First-principles data

At the r²SCAN level, Ga₄PtSc₅ (P4/mmm) shows a ΔE_hull of 47 meV atom⁻¹, a crystal binding energy relative to isolated atoms of 4.50 eV/atom, a DOS at E_F of 0.36 per eV per atom, a γ_bare of 8.4 mJ/(mol K²), a ρ of 6.29 g/cm³ and a ΔE_f with SOC of -0.773 eV/atom.
According to r²SCAN, Ga₂Pd₄MgLa (R3̄m) has a ΔE_hull of 51 meV atom⁻¹, a crystal binding energy relative to isolated atoms of 4.23 eV/atom, a DOS at E_F of 0.44 per eV per atom, a γ_bare of 8.24 mJ/(mol K²) and a ρ of 8.47 g/cm³.
At the r²SCAN level, Y₃CS₂ (Immm) shows a ΔE_hull of 33 meV atom⁻¹, a crystal binding energy relative to isolated atoms of 6.11 eV/atom, a DOS at E_F of 0.25 per eV per atom, a γ_bare of 3.48 mJ/(mol K²) and a ρ of 4.80 g/cm³.
At the r²SCAN+rVV10 level, ScLaSb (I4/mmm) shows a ΔE_hull of 0.0 meV atom⁻¹, a crystal binding energy relative to isolated atoms of 4.79 eV/atom, a DOS at E_F of 0.70 per eV per atom, a γ_bare of 4.92 mJ/(mol K²) and a ρ of 5.91 g/cm³.
At the r²SCAN level, Rh₂Mg₂B (Cmmm) shows a ΔE_hull of 0.0 meV atom⁻¹, a crystal binding energy relative to isolated atoms of 4.65 eV/atom, a DOS at E_F of 0.19 per eV per atom, a γ_bare of 2.25 mJ/(mol K²) and a ρ of 6.18 g/cm³.
According to r²SCAN+rVV10, Bi₄Pt (I4₁/a) has a ΔE_hull of 116 meV atom⁻¹, a crystal binding energy relative to isolated atoms of 3.31 eV/atom, a DOS at E_F of 0.46 per eV per atom, a γ_bare of 5.45 mJ/(mol K²), a ρ of 11.93 g/cm³ and a ΔE_f with SOC of 0.010 eV/atom.
According to r²SCAN, Ga₂U (P6/mmm) has a ΔE_hull of 0.0 meV atom⁻¹, a crystal binding energy relative to isolated atoms of 4.10 eV/atom, a DOS at E_F of 0.64 per eV per atom, a γ_bare of 4.50 mJ/(mol K²), a ρ of 9.82 g/cm³ and a ΔE_f with SOC of -0.383 eV/atom. In experiments on Ga2U (P6/mmm), the Sommerfeld coefficient is 11.01 mJ/(mol K²), the density is 10.3 g/cm³ (AlB2 type, 298 K, X-ray density, X-ray diffraction) and the formation enthalpy is -121.2 kJ/mol (298.15 K, liquid gallium solution calorimetry).
According to r²SCAN, PdIrV₂ (P4/mmm) has a ΔE_hull of 77 meV atom⁻¹, a crystal binding energy relative to isolated atoms of 5.55 eV/atom, a DOS at E_F of 0.72 per eV per atom, a γ_bare of 6.80 mJ/(mol K²), a ρ of 11.91 g/cm³ and a ΔE_f with SOC of -0.407 eV/atom.
According to r²SCAN, RhPt (R-3m) has a ΔE_hull of 20 meV atom⁻¹, a crystal binding energy relative to isolated atoms of 5.57 eV/atom, a DOS at E_F of 1.58 per eV per atom, a γ_bare of 7.44 mJ/(mol K²), a ρ of 17.02 g/cm³ and a ΔE_f with SOC of -0.007 eV/atom.
According to r²SCAN, La6Co3Cu (P21/m) has a ΔE_hull of 121 meV atom⁻¹, a crystal binding energy relative to isolated atoms of 4.13 eV/atom, a DOS at E_F of 0.62 per eV per atom, a γ_bare of 14.6 mJ/(mol K²) and a ρ of 6.55 g/cm³.
According to r²SCAN, VW4Al (C2/m) has a ΔE_hull of 43 meV atom⁻¹, a crystal binding energy relative to isolated atoms of 6.77 eV/atom, a DOS at E_F of 0.42 per eV per atom, a γ_bare of 6.00 mJ/(mol K²), a ρ of 14.71 g/cm³ and a ΔE_f with SOC of -0.070 eV/atom.
According to r²SCAN, Pt₄Ni₅ (I4/mmm) has a ΔE_hull of 24 meV atom⁻¹, a crystal binding energy relative to isolated atoms of 5.21 eV/atom, a DOS at E_F of 1.22 per eV per atom, a γ_bare of 25.92 mJ/(mol K²), a ρ of 15.41 g/cm³ and a ΔE_f with SOC of -0.088 eV/atom.
According to r²SCAN, B2 AlRh has a ΔE_hull of 0.0 meV atom⁻¹, a crystal binding energy relative to isolated atoms of 5.68 eV/atom, a DOS at E_F of 0.22 per eV per atom, a γ_bare of 1.02 mJ/(mol K²) and a ρ of 8.17 g/cm³. Experimentally, it has a density of 8.1 g/cm³ (X-ray).
At the r²SCAN level, Y₆C₂O₂N (C2/m) shows a ΔE_hull of 15 meV atom⁻¹, a crystal binding energy relative to isolated atoms of 6.36 eV/atom, a DOS at E_F of 0.21 per eV per atom, a γ_bare of 5.5 mJ/(mol K²) and a ρ of 5.45 g/cm³.
At the r²SCAN level, AlZn₂IrBa (P4/mmm) shows a ΔE_hull of 53 meV atom⁻¹, a crystal binding energy relative to isolated atoms of 3.64 eV/atom, a DOS at E_F of 0.27 per eV per atom, a γ_bare of 3.15 mJ/(mol K²), a ρ of 7.04 g/cm³ and a ΔE_f with SOC of -0.495 eV/atom.
At the r²SCAN level, TaMgB₄ (P6/mmm) shows a ΔE_hull of 36 meV atom⁻¹, a crystal binding energy relative to isolated atoms of 6.25 eV/atom, a DOS at E_F of 0.28 per eV per atom, a γ_bare of 3.96 mJ/(mol K²), a ρ of 7.35 g/cm³ and a ΔE_f with SOC of -0.505 eV/atom.
According to r²SCAN, GaNi₈Ge₂ (Immm) has a ΔE_hull of 46 meV atom⁻¹, a crystal binding energy relative to isolated atoms of 4.57 eV/atom, a DOS at E_F of 0.51 per eV per atom, a γ_bare of 13.1 mJ/(mol K²) and a ρ of 8.93 g/cm³.
According to r²SCAN, Zr3NbC4 (R-3m) has a ΔE_hull of 7 meV atom⁻¹, a crystal binding energy relative to isolated atoms of 7.67 eV/atom, a DOS at E_F of 0.25 per eV per atom, a γ_bare of 4.72 mJ/(mol K²) and a ρ of 6.85 g/cm³.
At the r²SCAN level, SnAg₃Pd₄ (I4/mmm) shows a ΔE_hull of 34 meV atom⁻¹, a crystal binding energy relative to isolated atoms of 3.79 eV/atom, a DOS at E_F of 0.29 per eV per atom, a γ_bare of 5.44 mJ/(mol K²), a ρ of 11.01 g/cm³ and a ΔE_f with SOC of -0.250 eV/atom.
At the r²SCAN+rVV10 level, CaLa5Se6 (C2/m) shows a ΔE_hull of 23 meV atom⁻¹, a crystal binding energy relative to isolated atoms of 5.56 eV/atom, a DOS at E_F of 0.49 per eV per atom, a γ_bare of 13.9 mJ/(mol K²) and a ρ of 6.04 g/cm³.
According to r²SCAN, Ti₂CTe (R3m) has a ΔE_hull of 126 meV atom⁻¹, a crystal binding energy relative to isolated atoms of 5.61 eV/atom, a DOS at E_F of 0.23 per eV per atom, a γ_bare of 2.16 mJ/(mol K²), a ρ of 6.47 g/cm³ and a ΔE_f with SOC of -0.796 eV/atom.
According to r²SCAN, Au₃PdLa₂Ge₄ (P4mm) has a ΔE_hull of 0.0 meV atom⁻¹, a crystal binding energy relative to isolated atoms of 4.50 eV/atom, a DOS at E_F of 0.39 per eV per atom, a γ_bare of 9.1 mJ/(mol K²), a ρ of 10.2 g/cm³ and a ΔE_f with SOC of -0.735 eV/atom.
According to r²SCAN, K (Cmcm) has a ΔE_hull of 0.0 meV atom⁻¹, a crystal binding energy relative to isolated atoms of 0.85 eV/atom, a DOS at E_F of 0.74 per eV per atom, a γ_bare of 1.75 mJ/(mol K²) and a ρ of 0.85 g/cm³. In the lab, K (Im-3m) shows a cohesive energy of 90 kJ/mol (sublimation energy) and a density of 860 kg/m³, or 0.86 g/cm³ (at STP). In the lab, K (bcc, Im-3m) shows a Sommerfeld coefficient of 2.1 mJ/(mol K²).
According to r²SCAN+rVV10, Bi₂Ni (Pnma) has a ΔE_hull of 13 meV atom⁻¹, a crystal binding energy relative to isolated atoms of 3.32 eV/atom, a DOS at E_F of 0.44 per eV per atom, a γ_bare of 3.12 mJ/(mol K²), a ρ of 11.3 g/cm³ and a ΔE_f with SOC of 0.058 eV/atom.
At the r²SCAN+rVV10 level, BiScCa (P4/nmm) shows a ΔE_hull of 38 meV atom⁻¹, a crystal binding energy relative to isolated atoms of 3.79 eV/atom, a DOS at E_F of 0.69 per eV per atom, a γ_bare of 4.92 mJ/(mol K²), a ρ of 5.74 g/cm³ and a ΔE_f with SOC of -0.772 eV/atom.
According to r²SCAN, GaZnMg₂Sr (I4mm) has a ΔE_hull of 9 meV atom⁻¹, a crystal binding energy relative to isolated atoms of 2.18 eV/atom, a DOS at E_F of 0.63 per eV per atom, a γ_bare of 7.45 mJ/(mol K²) and a ρ of 3.74 g/cm³.
At the r²SCAN+rVV10 level, Ba2MgPd2Al (Ibam) shows a ΔE_hull of 36 meV atom⁻¹, a crystal binding energy relative to isolated atoms of 3.67 eV/atom, a DOS at E_F of 0.67 per eV per atom, a γ_bare of 9.54 mJ/(mol K²) and a ρ of 5.41 g/cm³.
At the r²SCAN level, Ca2Au6Ge3 (P-62m) shows a ΔE_hull of 26 meV atom⁻¹, a crystal binding energy relative to isolated atoms of 3.75 eV/atom, a DOS at E_F of 0.40 per eV per atom, a γ_bare of 10.2 mJ/(mol K²), a ρ of 10.79 g/cm³ and a ΔE_f with SOC of -0.457 eV/atom.
According to r²SCAN, La₃O₂N (Fddd) has a ΔE_hull of 0.0 meV atom⁻¹, a crystal binding energy relative to isolated atoms of 6.32 eV/atom, a DOS at E_F of 0.34 per eV per atom, a γ_bare of 4.74 mJ/(mol K²) and a ρ of 7.31 g/cm³.
At the r²SCAN+U level, V₄Ba₁₂O₁₉ (C2/m) shows a ΔE_hull of 27 meV atom⁻¹, a DOS at E_F of 0.30 per eV per atom, a γ_bare of 25.2 mJ/(mol K²) and a ρ of 5.70 g/cm³.
At the r²SCAN level, InNb₄C₂N (P6̄m2) shows a ΔE_hull of 40 meV atom⁻¹, a crystal binding energy relative to isolated atoms of 6.76 eV/atom, a DOS at E_F of 0.38 per eV per atom, a γ_bare of 7.20 mJ/(mol K²) and a ρ of 8.04 g/cm³.
According to r²SCAN, Au₅Ag (P4/mmm) has a ΔE_hull of 15 meV atom⁻¹, a crystal binding energy relative to isolated atoms of 3.36 eV/atom, a DOS at E_F of 0.27 per eV per atom, a γ_bare of 3.78 mJ/(mol K²), a ρ of 17.29 g/cm³ and a ΔE_f with SOC of -0.024 eV/atom.